DFT results

Within DFT-PBEsol, phi-AgIn$_{2}$ (space group I4/mcm) is found to have a cell volume per atom of 21.8 Å3/atom. When it is measured, the volume is 22.17 Å³/atom (diffraction).

In$_{6}$NP$_{5}$ (space group P3m1) was studied in DFT-PBEsol, where its Voigt–Reuss–Hill shear modulus equals 30.97 GPa, its E$_{Hill}$ equals 81.12 GPa, its C$_{11}$ equals 116.0 GPa, its C$_{12}$ equals 50.07 GPa, its C$_{13}$ equals 43.23 GPa and its C$_{33}$ equals 135.5 GPa.

A Ti–H defect pair (Ti$_{Ga}$–H$_{i}$) in β-Ga$_{2}$O$_{3}$ was studied in DFT-r2SCAN (remark: at or just beyond a band edge in HSE06), where its (+/-) charge transition level above the VBM equals 3.45 eV.

Within DD-RSH-CAM, V on Te's site in V2Te2O9 (space group P21/c) (site 4e at 0.14 0.02 0.29) is found to have a (+/0) charge transition level above the VBM of 1.47 eV, a (+/0) charge transition level below the CBM of 2.82 eV, a (0/-) charge transition level above the VBM of 1.84 eV and a (0/-) charge transition level below the CBM of 2.45 eV.

TlRa2Cu2CmO7 (space group Pmm2) was studied in r2SCAN+U, where its Cu-projected spin moment magnitude from a calculation with spin-orbit coupling equals 0.55 μB and its size of the spin moment μ$_{S}$ per curium atom with spin-orbit interaction included equals 6.29 μB.

Within DFT-HSE06, MnMo2F12 (space group P-1) is found to have a size of the largest magnetic moment inside any manganese atomic sphere of 4.24 μB and a size of the largest magnetic moment inside any molybdenum atomic sphere of 0.50 μB.

MnCo$_{2}$FeN (space group P4/mmm) was studied in PBEsol+SOC, where its magnetization M equals 1.58 Bohr magnetons per atom.

Interstitial Si in SiC (space group P3m1) was studied in DFT-HSE06 (remark: further charges may be stable), where its (4+/2+) charge transition level above the VBM equals 0.99 eV, its (4+/2+) charge transition level below the CBM equals 1.64 eV, its (2+/0) charge transition level above the VBM equals 2.39 eV and its (2+/0) charge transition level below the CBM equals 0.25 eV.